Simulation summary

Q: What does PBE+D3(BJ) give for a sheet of SiSSe (two layers, turned 180°, Se over Se)?
A: The bilayer E$_{bind}$ per unit area is 0.346 J/m2.

Q: What does r²SCAN with spin-orbit coupling give for SrHg$_{3}$Bi (I4mm)?
A: The r2SCAN mean spin splitting at E$_{F}$ is 132 meV.

Task: estimate the PBE+D4 result for K4Li2AsP (Amm2) (+3% biaxial strain in the (001) plane, other dimensions held).
Answer: calculated minimum vertical band gap 0.822 eV

Task: estimate the DFT-PBEsol result for calcium acetylide (I4/mmm) (P = 15 GPa).
Answer: a-axis length 3.569 Å, cell length c 6.117 Å, ρ$_{calc}$ 2.732 g cm⁻³, nearest-neighbor distance averaged over all atoms 1.646 Å, minimum distance from C to its nearest neighbors 1.254 Å and longest C bond length in the first coordination shell 1.254 Å
In the lab, CaC2 (I4/mmm) at ambient pressure shows a = 3.89, c = 6.38 Å and a density of 2.3 g/cm³.

Task: estimate the PBE+D3(BJ) result for ordered MoS$_{1.5}$Se$_{0.5}$ (P3m1).
Answer: calculated VBM–CBM gap 0.70 eV
In the lab, MoS1.5Se0.5 (alloy, P63/mmc) shows an optical gap of 1.79 eV (1 layer, photoluminescence).

Q: What does r²SCAN+rVV10 give for Th$_{2}$PtSi$_{3}$ (Imm2)?
A: The ρ$_{calc}$ is 9.91 g cm⁻³, the E$_{coh}$ per atom is 6.62 eV atom⁻¹ and the N(E$_{F}$) is 0.34 per eV per atom.

Task: estimate the DFT (r2SCAN) result for EuNiGe (P21/c).
Answer: ΔH$_{f}$ -0.62 eV atom⁻¹

Task: estimate the a calculation of effective masses (r²SCAN on HSE06's structure, without spin-orbit coupling) result for BaCa$_{6}$O$_{7}$ (Immm) (remark: or more).
Answer: m$_{h}$* along the heaviest direction 50 m_0

Q: What does DFT-PBEsol give for Y2C (R-3m) (+1.5% uniaxial strain along [0001])?
A: The lowest optical phonon frequency at Γ (imaginary shown as negative) is 134.6 cm-1, the phonon-limited basal-plane resistivity at 300 K is 35.84 uOhm cm, the phonon-limited resistivity along the c axis at 300 K is 105.7 uOhm cm, the EPC constant λ is 0.285 and the electronic MFP λ$_{e}$ (T = 300 K) is 4.558 nm.
Measurements on unstrained Y2C (R-3m) find a resistivity of 217 μΩ cm (polycrystal, 300 K).

Q: What does hybrid DFT (HSE06) give for stishovite (SiO2) (P42/mnm)?
A: The ΔH$_{f}$ is -2.75 eV atom⁻¹.
Experimentally, SiO2 (P42/mnm) has a formation enthalpy of -874.4 kJ/mol (stishovite, 298 K).

Task: estimate the PBE against the same mixture result for CaGa$_{3}$ (Pm$\bar{3}$m) (compare: mixture).
Answer: PBE decomposition energy E$_{d}$ (compound minus competing-phase mixture) 113 meV per atom

Q: What does r²SCAN+rVV10 give for WOI$_{3}$ (Immm)?
A: The low-frequency dielectric constant is 18.2.

Q: What does r²SCAN+D4 give for NbSBr (R3m)?
A: The total magnetic moment per atom is 0.00 Bohr magnetons per atom.

Task: estimate the DFT (r2SCAN) result for ZnInSnN$_{3}$ (Cc).
Answer: total magnetic moment per atom 0.00 Bohr magnetons per atom

Q: What does DFT-PBEsol give for MgIn$_{2}$GeN$_{4}$ (I$\bar{4}$)?
A: The conduction-band effective mass is 0.11 m_0.

Q: What does SCAN give for Sn2Ge3Si3 (P3m1)?
A: The calculated E$_{gap}$ (HOMO-LUMO) is 0.000 eV.

Task: estimate the HSE06@PBE result for MoSTe (R3m) (-1.6% biaxial strain in the (0001) plane).
Answer: calculated minimum vertical band gap 1.833 eV

Q: What does DFT (r2SCAN) give for ordered ThSb$_{0.5}$P$_{0.5}$ (R$\bar{3}$m)?
A: The ρ$_{calc}$ is 8.93 g cm⁻³, the formation energy with respect to competing phases is -10 meV per atom, the E$_{coh}$ per atom is 5.88 eV atom⁻¹ and the N(E$_{F}$) is 0.36 per eV per atom.

Task: estimate the PBE+D3(BJ) result for a sheet of HfZrSnSe$_{6}$ (Cm) (2 monolayers).
Answer: cleavage energy E$_{cl}$ 0.40 J/m2

Task: estimate the r²SCAN+rVV10 result for LiAcPo2 (R-3m).
Answer: ΔH$_{f}$ -1.34 eV atom⁻¹

Task: estimate the DFT (r2SCAN) result for Sc2Rh3Ir3B (R3m).
Answer: bulk elastic modulus 241 GPa

Task: estimate the hybrid DFT (HSE06) result for Cu$_{2}$AuVSe$_{4}$ (P$\bar{4}$2m).
Answer: calculated minimum direct band gap 1.76 eV

Task: estimate the DFT-PBEsol result for Ca$_{2}$InH$_{2}$ (I4/mmm).
Answer: max. atomic moment 0.11 μ_B, saturation magnetization 0.05 T and unsigned degree of spin polarisation at E$_{F}$ 54 %

Q: What does hybrid DFT (HSE06) give for LiNiRuF$_{6}$ (P312)?
A: The calculated minimum direct band gap is 2.78 eV.

Task: estimate the DFT (r2SCAN) result for hcp zinc (P6$_{3}$/mmc) (-1.2% (0001) biaxial strain).
Answer: mean Fermi speed 14.23 10⁵ m/s, ħω_p (directional average) 9.395 eV, intraband plasma energy for polarisation parallel to the basal plane 8.538 eV, Drude plasma frequency for light polarized along c 10.91 eV, orientation-averaged ρλ product 9.210 10⁻¹⁶ Ω m² and resistivity–mean free path product in the basal plane 10.67 10⁻¹⁶ Ω m²
When unstrained Zn (P63/mmc) is measured, the plasma energy is 10 eV and the plasma energy is 10.01 eV.

Q: What does DFT (r2SCAN) give for a (110) film of LaAu$_{2}$ (~8 Å thick)?
A: The calculated VBM–CBM gap is 0.00 eV.

Q: What does DFT-PBEsol give for Y$_{3}$ScZn$_{4}$ (Im$\bar{3}$m)?
A: The ω$_{log}$ is 11.4 meV, the clean-limit London penetration depth is 68 nm, the intrinsic coherence length ξ$_{0}$ is 70 nm, the superconducting gap variation over the Fermi surface is 69 % and the λ⟨ω²⟩ is 147 meV².

Task: estimate the DFT-PBEsol result for Li$_{2}$PtSb (F$\bar{4}$3m).
Answer: elastic tensor component C$_{44}$ 62.88 GPa and Hill-averaged Poisson ratio 0.336

Q: What does Boltzmann equation in PET-MAD, on a structure that the potential relaxed and DFT didn't give for Hg$_{2}$CdS$_{2}$Br$_{2}$ (I2$_{1}$2$_{1}$2$_{1}$) (temperature: 300)?
A: The proportion of lattice thermal conductivity due to interband phonon tunnelling at 300 K (Boltzmann transport, machine-learned interatomic potential) is 25 %, the 4-phonon scattering normalised by total scattering for heat-transporting modes at 300 K (phonon Boltzmann equation, MLFF) is 17 % and the phonon MFP at 50% of cumulative κ$_{L}$ at 300 K from the Boltzmann transport equation with an MLIP is 12.0 nm.

Q: What does DFT-PBEsol give for rocksalt rubidium chloride?
A: The bulk elastic modulus is 17 GPa.
Measurements on it find a bulk modulus of 18.7 GPa (4.2 K).

Q: What does MACE-MPA-0 (machine-learned potential) give for Ni2AsBr (P-4m2, No. 115) (+3.6% strain applied along the [100] axis)?
A: The E(ε) − E(0) is 4.389 meV per atom and the σ (uniaxial, tension positive) is 2.028 GPa.

Task: estimate the EAM (force field) result for β1-Cu$_{3}$Al ((001) biaxial strain, ε$_{∥}$ = +2.4%, ε$_{⊥}$ = 0).
Answer: lowest optical phonon frequency at Γ (imaginary shown as negative) 178.8 cm-1